Simulation summary

chalcopyrite magnesium germanium phosphide, Ge monovacancy (VGe), in the growth regime where the defect forms most readily | r2SCAN with HSE06 band edges (remark: further charges may be stable) | charge-state -3 formation energy (EF at the VB maximum): 8.52 eV | charge-state -4 formation energy (EF at the VB maximum): 10.67 eV
tungsten diselenide (WSe2) (space group P6_3mc) | HSE06 | electronic dielectric constant: 11.2 | n: 3.35 | optical anisotropy Δn: 1.305 | optical reflectivity at photon energies below Eg: 0.292 | electronic polarizability: 11.6 Å³ per formula unit [experimental value: WSe2 (P63/mmc): refractive index 4.5; WSe2 (layered, uniaxial, P63/mmc): size of the birefringence 1.34 (at 1550 nm, optically negative, spectroscopic ellipsometry)]
alpha-Ga2O3 (space group R-3c) | r2SCANh | theoretical min. direct gap: 4.83 eV | mass density: 6.52 g/cc | energy relative to competing phases: 18 meV/atom [experimental value: smallest direct gap 5.3 eV (α (corundum)), density 6.4 g/cm³ (α)]
layered hexagonal MgMoN2, -4.5% isotropic strain within the (10-10) plane | rSCAN | strain energy: 81.95 meV/atom | average in-plane stress (σxx + σyy)/2 (tensile > 0): -32.62 GPa
intermetallic HfAuCu4 (space group F-43m) | r2SCAN | density of states within about 0.2 eV of the Fermi energy: 0.484 states/eV per atom
a-Hf0.5Lu0.39Si0.11O1.475N0.22 | r2SCAN+rVV10 (remark: a learned potential made the glass; this method failed its lab check; its conductivities tend to be low) | kAF (T = 600 K): 0.844 W/m-K
Cu2CoF9 (copper cobalt fluoride) (space group C2/m) | r2SCAN+U | spacing between the uppermost valence band and the next one of like spin: 0.20 eV
KHoW2O8 (space group C2/c), (001) surface, ending in O over O and O | r2SCAN | E_surf: 0.8 J m-2
LuCu6N8 (lutetium copper nitride) (space group Fm-3m) | r2SCAN | B0: 152 GPa
Sc3Ir2Co (space group Cmmm) | HSE06 | magnetization M: 0.0 μB/atom
(101) Ba2OTe surface (space group P4/nmm), Te termination above Ba | r2SCAN+rVV10 | E_surf: 0.8 J m-2
intermetallic Fe7Al3 (space group C2/m) | r2SCAN | logarithmic derivative of the magnetic moment with respect to volume: 0.75 | modulus of hydrostatic compression: 149 GPa
Cu2TaNbO6 (space group C2) | r2SCAN+U | magnetization M: 0.0 μB/atom
Ba2GaTeSe5 (space group Cmc21) | r2SCAN+rVV10 | gallium electric field gradient (Vzz): -5.34 ×10²¹ V/m² | EFG asymmetry parameter η at the Ga site: 0.17 | magnitude of e²qQ/h at the Ga site: 22.1 MHz | frequency of the uppermost Ga NQR line: 11.1 MHz | tellurium electric field gradient (Vzz): -54.2 ×10²¹ V/m² | EFG asymmetry parameter η at the Te site: 0.14
Y2TaPt3Si4 (space group P-4m2) | r2SCAN | yttrium electric field gradient (Vzz): -2.22 ×10²¹ V/m² | EFG asymmetry parameter η at the Y site: 0.80 | EFG asymmetry parameter η at the Ta site: 0.00
ordered MgSnSe1.5Te0.5 (space group Cm), -1% isotropic strain within the (100) plane | HSE06 | theoretical direct gap Eg,dir: 1.088 eV
intermetallic Hf2PdAl3 (space group P6_3/mmc) | r2SCAN | interband part of Im ε(ω) at a photon energy of 3 eV: 13 | interband part of Im ε(ω) at a photon energy of 5 eV: 9.5
intermetallic HfTi2Zn2Al2 (space group C2/m) | r2SCAN+SOC | density of states within about 0.4 eV of the Fermi energy: 0.695 states/eV per atom
Mg2CrIr5B2 (magnesium chromium iridium boride) (space group P4/mbm) | r2SCAN | mean Bader effective charge QB of Mg: 1.66 e | mean Bader effective charge QB of Cr: 1.03 e | mean Bader effective charge QB of Ir: -0.93 e | mean Bader effective charge QB of B: 0.14 e
intermetallic Ba4Au3Ga (space group Pmm2) | Eliashberg theory (on r2SCAN's linear response, with PBEsol's spin-orbit correction) | γ (r2SCAN, with SOC correction if any): 16.13 mJ/(mol K²) | superconducting transition temperature from anisotropic Eliashberg theory in r2SCAN, including any correction for spin-orbit coupling: 0.2 K | electron-phonon coupling strength: 0.43 | Tc (iso. Eliashberg, r2SCAN, incl. any SOC correction): 0.2 K | clean-limit London penetration depth (r2SCAN, with any spin-orbit correction): 84 nm | clean-limit coherence length (r2SCAN, with any SOC correction): 1989 nm
Li3TeI (space group P2_1/m) | r2SCAN+rVV10 | average Bader volume per Li atom: 4.1 Å³ | average Bader volume per Te atom: 62.7 Å³ | average Bader volume per I atom: 59.8 Å³
intermetallic ScHfIn (space group I4mm) | r2SCAN | interband part of Im ε(ω) at a photon energy of 3 eV: 17 | interband part of Im ε(ω) at a photon energy of 5 eV: 7.9
Xe(111) with a PtSe2(0001) overlayer | r2SCAN+rVV10 | shortest film–substrate distance: 3.93 Å | interface dipole potential: 0.14 eV
Hf2NiN (hafnium nickel nitride) (space group Cmcm) | r2SCAN | average Bader volume per Hf atom: 13.6 Å³ | average Bader volume per Ni atom: 16.8 Å³ | average Bader volume per N atom: 11.8 Å³